Computed values

* C15 Rh2La [Fd-3m]: DFT-LDA volume 17.8 Å³ per atom; vs experiment: volume 18.49 Å³/atom (diffraction)
* ceria (CeO2) [Fm-3m]: r²SCAN a-axis length 5.435 Å, ρ_calc 7.121 g cm⁻³, average nearest-neighbor distance 2.353 Å, shortest Ce–X distance (X in the first shell) 2.353 Å, distance from cerium to the furthest atom in its first coordination sphere 2.353 Å; vs experiment: a = 5.411 Å (cerianite), density 7.3 g/cm³ (approximate)